Computed values

[PET-OMAD-S (machine-learned potential)] Heusler YAu₂In (space group Fm3̄m, no. 225): mean atomic volume = 20.4 Å³ per atom [measured: volume 20.47 Å³/atom (diffraction)]
[r2SCAN] NaEuSe₂ (space group R3̄m, no. 166): mean atomic volume = 27.0 Å³ per atom
[r2SCAN+D4] LiOH·3H₂O (space group P1, no. 1): mean atomic volume = 6.8 Å³ per atom
[r2SCAN+rVV10] FrPbI3 (space group Pnma): mean atomic volume = 45.5 Å³ per atom